Simulation summary

Hf₂N (hafnium nitride) [I4₁/amd, #141] by WC -> electronic density of states near the Fermi level (within about 0.2 eV) 0.416 states/eV per atom
Sr-Mg-Ag-Sn compound SrMg₂Ag₂Sn₂ [R-3m, #166], (10-10) surface, 5.4 Å film by HSE06 hybrid DFT -> electronic density of states near the Fermi level (within about 0.2 eV) 0.300 states/eV per atom
LaSc₂InN (lanthanum scandium indium nitride) [P4/mmm, #123] by AM05 -> electronic density of states near the Fermi level (within about 0.2 eV) 0.537 states/eV per atom
TaGeAs [P4/nmm] by DFT-LDA -> electronic density of states near the Fermi level (within about 0.2 eV) 0.277 states/eV per atom
RuPt₄NiSi₄ (ruthenium platinum nickel silicide) [Amm2, #38], +1% uniaxial strain along [100], other dimensions held by DFT (PBEsol) -> electronic density of states near the Fermi level (within about 0.2 eV) 0.480 states/eV per atom, E_strain 1.583 meV per atom, σ_uniaxial (tensile > 0) 3.468 GPa
CaMgAu₂Si₂ (calcium magnesium gold silicide) [P-3m1, #164] by DFT (PBEsol) -> electronic density of states near the Fermi level (within about 0.2 eV) 0.316 states/eV per atom
CN₂Nb₂Ti [I4/mmm, #139] by LAK -> electronic density of states near the Fermi level (within about 0.2 eV) 0.329 states/eV per atom
PtAlF₆ (platinum aluminum fluoride) [C2/m, #12] by DFT-LDA (remark: doubtful: the average over energy may be far from the value at the Fermi level itself, and can even change the other way) -> electronic density of states near the Fermi level (within about 0.2 eV) 0.680 states/eV per atom
Ta-Pt compound Ta₈Pt [I4/mmm, #139], (100) surface, 4.8 Å film by optB88-vdW -> electronic density of states near the Fermi level (within about 0.2 eV) 1.143 states/eV per atom
Pd-Ag compound Pd₅Ag₄ [I4/m, #87] by DFT (PBEsol) -> electronic density of states near the Fermi level (within about 0.2 eV) 0.620 states/eV per atom
Ca-Y-Zn-Ga compound CaYZn₂Ga₂ [P-3m1, #164] by optB88-vdW -> electronic density of states near the Fermi level (within about 0.2 eV) 0.412 states/eV per atom
Mg-Y-Al compound Mg₂Y₃Al [P-3m1, #164], on the lattice of Mg2Y3In by r²SCAN-L -> electronic density of states near the Fermi level (within about 0.2 eV) 0.924 states/eV per atom
Cu₂CrBr₆ (copper chromium bromide) [R-3, #148] by rVV10 -> electronic density of states near the Fermi level (within about 0.2 eV) 0.921 states/eV per atom, spin polarisation near the Fermi level -62.93 %, highest spin magnetic moment among all atomic sites 2.863 Bohr magnetons
La₂Sb (lanthanum antimonide) [P4/nmm, #129] by r²SCAN+SOC -> electronic density of states near the Fermi level (within about 0.2 eV) 1.011 states/eV per atom
tetrataenite (FeNi) by mBEEF -> electronic density of states near the Fermi level (within about 0.2 eV) 0.590 states/eV per atom, average Fermi velocity 5.173 10⁵ m/s, spin polarisation near the Fermi level -50.87 %, highest spin magnetic moment among all atomic sites 2.832 Bohr magnetons [lab value: FeNi (alloy, Fm-3m): ordered moment 2.6 μB (for Fe, neutron diffuse scattering)]
GeNY₃ [Pm-3m, #221] by r2SCAN meta-GGA -> electronic density of states near the Fermi level (within about 0.2 eV) 0.542 states/eV per atom
Ga₅N₄Sb [R3m, #160] by DFT (PBEsol) -> electronic density of states near the Fermi level (within about 0.2 eV) 0.113 states/eV per atom
CSi₇Sn₂(11-20) surface [R3m, #160], 5.8 Å film by DFT-LDA -> electronic density of states near the Fermi level (within about 0.2 eV) 0.360 states/eV per atom
ScHf₂N (scandium hafnium nitride) [Cmmm, #65], on the lattice of ScTi2N by DFT-LDA -> electronic density of states near the Fermi level (within about 0.2 eV) 0.610 states/eV per atom, average Fermi velocity 4.036 10⁵ m/s
Ti₂NbSb (titanium niobium antimonide) [P4/mmm, #123] by DFT (PBEsol) -> electronic density of states near the Fermi level (within about 0.2 eV) 0.800 states/eV per atom, average Fermi velocity 3.111 10⁵ m/s
AlAuB₄ (aluminum gold boride) [P6/mmm, #191] by WC+SOC -> electronic density of states near the Fermi level (within about 0.2 eV) 0.150 states/eV per atom
HfTi₂Cr₂N₅ (hafnium titanium chromium nitride) [R3m, #160], +0.8% biaxial strain in the (0001) plane by r2SCAN meta-GGA -> electronic density of states near the Fermi level (within about 0.2 eV) 0.260 states/eV per atom, spin polarisation near the Fermi level -13.28 %, highest spin magnetic moment among all atomic sites 2.529 Bohr magnetons, E_strain 2.171 meV per atom, average in-plane normal stress (+ tensile, − compressive) 4.407 GPa
Fe-Ir compound FeIr₈ [I4/mmm, #139], (100) surface, 8.1 Å film by r2SCAN meta-GGA (remark: doubtful) -> electronic density of states near the Fermi level (within about 0.2 eV) 1.090 states/eV per atom, spin polarisation near the Fermi level -3.21 %, highest spin magnetic moment among all atomic sites 3.151 Bohr magnetons
Mo-V compound Mo₅V [C2/m, #12] by r2SCAN meta-GGA -> electronic density of states near the Fermi level (within about 0.2 eV) 0.515 states/eV per atom